Computed values

According to PBE, NaIn2AlF6 in Fm-3m has a density ρ of 4.32 g cm⁻³, an energy relative to the most stable decomposition products of 16 meV/atom and an atomisation energy per atom of 4.25 eV atom⁻¹.

At the PBEsol level, Rh2CuAl in Pmm2 shows a calculated band-gap energy of 0.00 eV.

According to PBEsol, Al4AsSb3 in P-4m2 has a softest optical mode frequency at q = 0 (negative if unstable) of 55.34 cm-1.

At the PET-OMAD-S+D3(BJ) (machine-learned potential) level, KSnAs in P63mc shows a softest optical mode frequency at q = 0 (negative if unstable) of 42.90 cm-1, an isotropic average of the lattice thermal conductivity tensor at 300 K of 2.562 W/m·K, a κph(300 K) perpendicular to the c axis of 2.835 W/m·K, a c-axis lattice thermal conductivity at 300 K of 2.015 W/m·K and an isotropic average of the lattice thermal conductivity tensor at 300 K in the absence of isotopic disorder of 2.592 W/m·K.

At the PBE level, tetragonal LiYO2 in I41/amd shows a net magnetic moment μ of 0.00 μB per atom.

According to r2SCAN, scheelite-type rubidium periodate has a net magnetic moment μ of 0.00 μB per atom.

According to PBEsol+DMFT at 600 K with a fixed double counting, paramagnetic, FeIr3 in Pmm2 (double counting: fixed, kelvin: 600) has a paramagnetic DMFT band gap of 0.0 eV, a DFT+DMFT mass enhancement factor of 2.3, a γ_DMFT per f.u. of 33.1 mJ/(mol K²), a largest persistent on-site moment along one axis in the paramagnetic DMFT solution of 1.8 μB and a largest single-axis instantaneous local moment from dynamical mean-field theory of 2.42 μB.

At the r2SCAN+rVV10 level, KCuS in Pnma shows a density ρ of 2.61 g cm⁻³, an energy relative to the most stable decomposition products of 24 meV/atom and an atomisation energy per atom of 3.54 eV atom⁻¹.

When unstrained CuI (P63mc) is measured, the volume is 28.51 Å³/atom (diffraction). According to MS2, wurtzite copper(I) iodide (+3% strain applied along the [0001] axis) has a V/N of 27.2 A^3/atom.

At the derived from perturbation theory for the dielectric response (r2SCAN) level, Sn3O4 in C2/m shows a Δn (in-plane) of 0.230.

At the r2SCAN+rVV10 level, Ba2PtI2 in P-3m1 (spin-paired calculation) shows a density ρ of 5.71 g cm⁻³ and an atomisation energy per atom of 4.12 eV atom⁻¹.

According to r2SCAN+rVV10, AgCuBr2 in P4/nmm has a density ρ of 5.82 g cm⁻³ and an atomisation energy per atom of 2.88 eV atom⁻¹.

According to r2SCAN+rVV10, Rb4Ga4Sn19 in P-43n has a density ρ of 5.51 g cm⁻³, an energy relative to the most stable decomposition products of -19 meV/atom and an atomisation energy per atom of 3.25 eV atom⁻¹.

Experiment gives KBr (Fm-3m) a shear modulus of 7.2 GPa (rocksalt), a Young's modulus of 27 GPa, a C12 of 5.8 GPa (NaCl type, single crystal, 298 K, adiabatic), a C44 of 5.2 GPa (NaCl structure, single crystal, 77 K, adiabatic) and a Poisson's ratio of 0.3 (rocksalt). According to PBEsol, rock-salt potassium bromide in Fm-3m has a modulus of rigidity (Hill average) of 8.32 GPa, a Young's modulus E in the Hill approximation of 21.28 GPa, an elastic constant C12 of 4.81 GPa, an elastic constant C44 of 4.95 GPa and a polycrystalline Poisson's ratio ν (Hill average) of 0.279.

According to r2SCAN, KTlCu2O2 in Imm2 has an electron density-of-states effective mass of 1.31 m_e, an electron effective mass in the lightest direction of 0.28 m_e, a m*e along the heaviest axis of 1.449 m_e, a vertical energy gap from the conduction band edge to the next band up of 0.83 eV, a hole density-of-states effective mass of 2.38 m_e and an effective hole mass mh* along the direction of smallest mass of 1.037 m_e.

According to r2SCAN, ordered LiI0.5Br0.5 in P3m1 has an optical permittivity ε_opt of 3.12.

According to PBEsol, Li2O in Fm-3m has a softest optical mode frequency at q = 0 (negative if unstable) of 450.5 cm-1, an isotropic average of the lattice thermal conductivity tensor at 300 K of 21.24 W/m·K and an isotropic average of the lattice thermal conductivity tensor at 300 K in the absence of isotopic disorder of 21.95 W/m·K.

According to HSE06, LiCrS2 in I41/amd has a calculated lowest direct bandgap of 1.64 eV.

Measurements on ZnGeAs2 (I-42d) find a density of 5.32 g/cm³ (chalcopyrite). According to PBE, chalcopyrite zinc germanium arsenide has a density ρ of 5.09 g cm⁻³, an energy relative to the most stable decomposition products of -47 meV/atom, an atomisation energy per atom of 2.86 eV atom⁻¹ and a N(EF) of 0.00 per eV per atom.

According to r2SCAN, NaMgSb in P4/nmm has a net magnetic moment μ of 0.00 μB per atom.

According to B3LYP-D3(BJ) saddle energies with OrbMol vibrations in Eyring rates, HF with added CF₃CO₂H (10000 Pa, 200 °C) (remark: the pressure is the additive's, beside 1,000 Pa of HF) has a fractional contribution of the additive to the nitride etch rate of 0.99, a log₁₀(nitride etch rate, nm/min) of -0.82 and a log (base 10) of the selectivity factor for nitride of 6.00.

According to r2SCAN+D4, Ga4TeSeS2 in P3m1 has a calculated direct band gap of 0.623 eV.

According to a Pourbaix diagram (r2SCAN+rVV10, with tabulated energies of ions and oxides), ilmenite NaBiO3 in R-3 (pH: 7) has a Pourbaix decomposition energy at pH 7 and 1.23 V of 0.20 eV atom⁻¹, a dissolved plus gaseous atom fraction on an O- and H-free basis (pH = 7, E = 1.23 V) of 50 % and a volume of O-bearing solid corrosion products normalized to the volume of material consumed (pH 7, 1.23 V) of 0.6.

At the HSE06 defect energies with mass action level, MoTe2 doped to 10^20.1 cm⁻³ with antimony and grown at 800 °C with the anion chemical potential a fraction 0 of the way from the anion-poor to the anion-rich limit shows a log10 hole carrier concentration (cm-3) of 18.85 and a chemical-potential supersaturation of 0.144 eV.